Simulation summary

1. Fe7O8(OH)4 (Cm, No. 8): r2SCAN+U+rVV10 atomic volume 10.4 Å³/atom
2. HfTaB2C (R3m, No. 160): r2SCAN atomic volume 10.4 Å³/atom
3. BiSBr (P3m1): vdW-DF3-opt1 atomic volume 29.1 Å³/atom; vs experimental value: BiSBr (Pnma): volume = 26.00 Å³/atom (diffraction)
4. BeMn2F6 (Pnma): r2SCAN+U atomic volume 11.1 Å³/atom
5. Pb4SnSe3Te2 (I4mm, No. 107): MACE-MPA-0 (machine-learned potential) atomic volume 31.9 Å³/atom
6. TaSe4 (P4/mcc, No. 124): PBEsol atomic volume 22.1 Å³/atom
7. SrCa3Ge2O8 (Pm): HSE06 atomic volume 12.2 Å³/atom
8. TlFe2AuCl8 (P-1): r2SCAN+U+rVV10 atomic volume 26.9 Å³/atom
9. TaCu3 (Fm-3m): r2SCAN atomic volume 13.0 Å³/atom
10. ordered In0.2Sc0.8N (I4/m, No. 87), +1.5% biaxial strain in the (001) plane: PBEsol atomic volume 11.7 Å³/atom
11. Ta3VRh4 (I4/mmm): r2SCAN atomic volume 15.1 Å³/atom
12. Cs2TlAg3Cl6 (P4/mmm): r2SCAN+rVV10 atomic volume 32.4 Å³/atom
13. La6Ru2Pd (C2/m, No. 12): r2SCAN atomic volume 31.5 Å³/atom
14. delta-MoN (P63mc, No. 186): r2SCAN+rVV10 atomic volume 10.0 Å³/atom; vs experimental value: volume = 10.01 Å³/atom (diffraction)
15. LaIrZn (P-6m2, No. 187): PET-OMat-S (machine-learned potential) atomic volume 22.3 Å³/atom
16. Y3RhIr2In2Sn (Amm2, No. 38): r2SCAN atomic volume 21.1 Å³/atom
17. Y3CuS2 (Immm): r2SCAN atomic volume 21.9 Å³/atom
18. 21R-SiC, -1% uniaxial strain along [1-100]: PET-MAD-S 1.6 (machine-learned potential) atomic volume 10.3 Å³/atom; vs experimental value: unstrained SiC (P3m1): volume = 10.33 Å³/atom (diffraction)
19. ordered Sc2Ni3Si0.5Ge0.5 (P-3m1, No. 164), +0.8% uniaxial strain along [11-20]: MACE-MPA-0 (machine-learned potential) atomic volume 14.2 Å³/atom
20. NiMnSe4 (P2/m, No. 10): r2SCAN+rVV10 atomic volume 20.3 Å³/atom
21. SrY2Te4 (P2/m, No. 10): SevenNet-0 (machine-learned potential) atomic volume 37.5 Å³/atom
22. ordered Ba0.5Sr0.5AgSb (P-3m1, No. 164): PET-MAD-S 1.6+D3(BJ) (machine-learned potential) atomic volume 29.3 Å³/atom
23. Co5AlIn2 (I4/mmm): HSE06 (remark: doubtful) atomic volume 14.6 Å³/atom
24. Li2AcAlS4 (Ama2, No. 40): r2SCAN atomic volume 21.6 Å³/atom
25. Cs3Hg2CdF9 (P-3m1): r2SCAN atomic volume 18.8 Å³/atom
26. Au4GaBi2Sb (P2/m, No. 10): r2SCAN atomic volume 23.1 Å³/atom
27. ordered CaI1.25Cl0.75 (Cm, No. 8): HSE06+D3(BJ) atomic volume 34.4 Å³/atom
28. LaFeZr2N4 (Cmcm, No. 63): r2SCAN atomic volume 12.9 Å³/atom
29. Pb2ZnO2Cl2 (C2/m, No. 12): r2SCAN+rVV10 atomic volume 19.8 Å³/atom
30. MgCu2-type PrNi2: r2SCAN atomic volume 16.2 Å³/atom; vs experimental value: volume = 16.10 Å³/atom (diffraction)
31. Li4MgTeO6 (C2, No. 5): r2SCAN atomic volume 9.2 Å³/atom
32. Ba3Ga2Al2 (Immm, No. 71): r2SCAN atomic volume 33.8 Å³/atom